Computed values

| compound | symmetry | system | functional | computed band gap Eg [eV] | observed |
|---|---|---|---|---|---|
| Al10CuNi8Rh | I4/mmm | +4.5% biaxial strain in the (001) plane, other dimensions held | BEEF-vdW | 0.0 | - |
| AmCsS4 | P4/nbm | - | DFT-HSE06 | 1.3 | - |
| LiInThCl6 | P-31c | - | DFT-HSE06 | 4.3 | - |
| Ag2Ba3Ge2 | C2/m | - | DFT-HSE06 | 0.0 | - |
| As7Cs6RbS15Si | P1 | - | DFT-HSE06 | 2.5 | - |
| InGa6N4As3 | R3m | -0.5% biaxial strain in the (0001) plane | DFT-HSE06 | 0.0 | - |
| Sr15CaNb8O24N8 | Cm | - | DFT-HSE06 | 1.5 | - |
| alluaudite-type As3Cu4KO12 | - | - | DFT-r2SCAN | 1.2 | - |
| chalcopyrite In0.5Ga0.5As | - | - | G0W0 with spin-orbit coupling | 0.6 | In0.5Ga0.5As (alloy, F-43m): band gap = 0.72 eV (polycrystal, 300 K, direct, n = 5e16 to 2.5e18 cm-3, photoconductivity) |
| Ba6Cd2As2S5 | R-3m | - | DD-r²SCANH with spin-orbit coupling | 1.7 | - |
| HfPtS3Se | Pm | sheet, 1 layer | HSE06+D3 | 1.6 | - |
| BiCdCl6In | P-31c | - | DFT-HSE06 | 3.5 | - |
| Cu3AlS4 | I-42m | +1.5% uniaxial strain along [001] | DFT-r2SCAN | 0.0 | - |
| Ag2GeS3 | P21/c | - | DFT-HSE06 | 2.0 | Ag2GeS3 (Cmc21): band gap = 1.98 eV (optical absorption edge) |
| IrSn2 | Fm-3m | - | rSCAN | 0.0 | band gap = 0 eV (a metal, no gap) |
| ordered Mo0.5W0.5N2 | P-6m2 | +3% biaxial strain in the (11-20) plane | DFT-HSE06 | 1.4 | - |